Crystal & Space group & Method & Remark & Result & measured \\
\hline
monoclinic AgCu$_{3}$Ni$_{2}$Ge$_{2}$S$_{8}$ & P2 & r²SCAN & - & maximum magnetic moment on an individual atom 1.27 μB; magnetisation μ$_{0M}$ 0.00 T; magnitude of the spin polarisation P at the Fermi energy 0.00 %; min(E$_{non}$-FM) − E$_{FM}$ -23.6 meV per magnetic atom & - \\
hexagonal Zr$_{6}$FeGa$_{2}$ & P$\bar{6}$2m & r²SCAN & - & maximum magnetic moment on an individual atom 1.37 μB; magnetisation μ$_{0M}$ 0.00 T; magnitude of the spin polarisation P at the Fermi energy 0.00 %; min(E$_{non}$-FM) − E$_{FM}$ -11 meV per magnetic atom & - \\
orthorhombic FeNi$_{2}$ & Cmmm & r²SCAN & - & maximum magnetic moment on an individual atom 3.07 μB; magnetisation μ$_{0M}$ 1.56 T; magnitude of the spin polarisation P at the Fermi energy 65 %; min(E$_{non}$-FM) − E$_{FM}$ 80 meV per magnetic atom & FeNi2 (alloy, Fm-3m): saturation moment per atom = 1.444 μB (2 K, SQUID) \\
tetragonal NiZrSe$_{5}$ & I4/mmm & r²SCAN+rVV10 & - & maximum magnetic moment on an individual atom 0.86 μB; magnetisation μ$_{0M}$ 0.00 T; magnitude of the spin polarisation P at the Fermi energy 0.00 %; min(E$_{non}$-FM) − E$_{FM}$ -79 meV per magnetic atom & - \\
cubic LiV$_{2}$Mn$_{6}$Ru$_{16}$Al$_{6}$Si & Fm$\bar{3}$m & r²SCAN & - & maximum magnetic moment on an individual atom 2.91 μB; magnetisation μ$_{0M}$ 0.00 T; magnitude of the spin polarisation P at the Fermi energy 0.00 %; min(E$_{non}$-FM) − E$_{FM}$ -77 meV per magnetic atom & - \\
trigonal GdCuMg$_{2}$Mo$_{6}$O$_{16}$ & P3m1 & r²SCAN+U & the magnetic order is undecided & maximum magnetic moment on an individual atom 6.84 μB; magnetisation μ$_{0M}$ 0.27 T; min(E$_{non}$-FM) − E$_{FM}$ 0.0 meV per magnetic atom & - \\
monoclinic CsBi$_{5}$Co$_{6}$O$_{17}$ & C2 & r²SCAN+rVV10 & - & maximum magnetic moment on an individual atom 2.60 μB; magnetisation μ$_{0M}$ 0.00 T; min(E$_{non}$-FM) − E$_{FM}$ -235 meV per magnetic atom & - \\
hexagonal Cu$_{2}$SnTaTe$_{5}$ & P6$_{3}$mc & r²SCAN+rVV10 & the magnetic order is undecided & maximum magnetic moment on an individual atom 0.33 μB; magnetisation μ$_{0M}$ 0.00 T; magnitude of the spin polarisation P at the Fermi energy 0.00 % & - \\
Ca2CuOsO6 & P-1 & r²SCAN+U & the magnetic order is undecided & maximum magnetic moment on an individual atom 0.84 μB; magnetisation μ$_{0M}$ 0.10 T; magnitude of the spin polarisation P at the Fermi energy 100 %; min(E$_{non}$-FM) − E$_{FM}$ -75.7 meV per magnetic atom & - \\
tetragonal GdCo$_{2}$Ga$_{2}$ & I4/mmm & r²SCAN & - & maximum magnetic moment on an individual atom 7.15 μB; magnetisation μ$_{0M}$ 0.00 T; magnitude of the spin polarisation P at the Fermi energy 0.00 %; min(E$_{non}$-FM) − E$_{FM}$ -6 meV per magnetic atom & - \\
monoclinic VCr$_{2}$CoAs$_{3}$ & C2/m & r²SCAN+rVV10 & - & maximum magnetic moment on an individual atom 2.99 μB; magnetisation μ$_{0M}$ 0.54 T; magnitude of the spin polarisation P at the Fermi energy 85 % & - \\
monoclinic Cr$_{2}$Ti$_{3}$SiO$_{10}$ & C2 & HSE & - & maximum magnetic moment on an individual atom 2.40 μB; magnetisation μ$_{0M}$ 0.00 T; min(E$_{non}$-FM) − E$_{FM}$ -7 meV per magnetic atom & - \\
MgCrRhO4 & Imma & r²SCAN+U & - & maximum magnetic moment on an individual atom 2.45 μB; magnetisation μ$_{0M}$ 0.00 T; min(E$_{non}$-FM) − E$_{FM}$ -10 meV per magnetic atom & - \\
monoclinic CrPoI & C2/m & r²SCAN+rVV10 & - & maximum magnetic moment on an individual atom 3.40 μB; magnetisation μ$_{0M}$ 0.00 T; min(E$_{non}$-FM) − E$_{FM}$ -21 meV per magnetic atom & - \\
cubic Sc$_{3}$ZnC & Pm$\bar{3}$m & r²SCAN & - & maximum magnetic moment on an individual atom 0.15 μB; magnetisation μ$_{0M}$ 0.11 T; magnitude of the spin polarisation P at the Fermi energy 52 %; min(E$_{non}$-FM) − E$_{FM}$ 12 meV per magnetic atom & - \\
Ag3Mg4F12 & Im-3 & r²SCAN & the magnetic order is undecided & maximum magnetic moment on an individual atom 0.23 μB; magnetisation μ$_{0M}$ 0.05 T; magnitude of the spin polarisation P at the Fermi energy 100 %; min(E$_{non}$-FM) − E$_{FM}$ 1 meV per magnetic atom & - \\
hexagonal TiCd$_{3}$ & P$\bar{6}$m2 & r²SCAN+rVV10 & - & maximum magnetic moment on an individual atom 1.07 μB; magnetisation μ$_{0M}$ 0.21 T; magnitude of the spin polarisation P at the Fermi energy 9 %; min(E$_{non}$-FM) − E$_{FM}$ 6.6 meV per magnetic atom & - \\
monoclinic RuSiO$_{4}$ & C2/m & r²SCAN & - & maximum magnetic moment on an individual atom 0.50 μB; magnetisation μ$_{0M}$ 0.00 T; magnitude of the spin polarisation P at the Fermi energy 0.00 %; min(E$_{non}$-FM) − E$_{FM}$ -36 meV per magnetic atom & - \\
tetragonal CaMg$_{3}$Co$_{2}$H$_{12}$ & P$\bar{4}$m2 & r²SCAN & - & maximum magnetic moment on an individual atom 0.39 μB; magnetisation μ$_{0M}$ 0.00 T; magnitude of the spin polarisation P at the Fermi energy 0.00 %; min(E$_{non}$-FM) − E$_{FM}$ -9 meV per magnetic atom & - \\
orthorhombic HfCrAs & Pnma & r²SCAN & - & maximum magnetic moment on an individual atom 2.78 μB; magnetisation μ$_{0M}$ 0.00 T; magnitude of the spin polarisation P at the Fermi energy 0.00 %; min(E$_{non}$-FM) − E$_{FM}$ -208.2 meV per magnetic atom & - \\
monoclinic Sn$_{2}$VO$_{5}$ & P2$_{1}$/c & r²SCAN+U+rVV10 & - & maximum magnetic moment on an individual atom 1.50 μB; magnetisation μ$_{0M}$ 0.00 T; min(E$_{non}$-FM) − E$_{FM}$ -3 meV per magnetic atom & - \\
full-Heusler Pd$_{2}$MnSn & - & r²SCAN & - & maximum magnetic moment on an individual atom 4.21 μB; magnetisation μ$_{0M}$ 0.78 T; magnitude of the spin polarisation P at the Fermi energy 10 % & ordered moment = 4.23 μB (for Mn, magnetic and neutron diffraction study), saturation moment per atom = 1.05 μB \\
trigonal Hg$_{5}$Ta$_{2}$Te$_{2}$S$_{2}$ & P$\bar{3}$m1 & r²SCAN & the magnetic order is undecided & maximum magnetic moment on an individual atom 0.31 μB; magnetisation μ$_{0M}$ 0.06 T; magnitude of the spin polarisation P at the Fermi energy 43 %; min(E$_{non}$-FM) − E$_{FM}$ 2 meV per magnetic atom & - \\
CuCrO4 & P-1 & r²SCAN+U+rVV10 & - & maximum magnetic moment on an individual atom 0.70 μB; magnetisation μ$_{0M}$ 0.00 T; min(E$_{non}$-FM) − E$_{FM}$ -18.4 meV per magnetic atom & - \\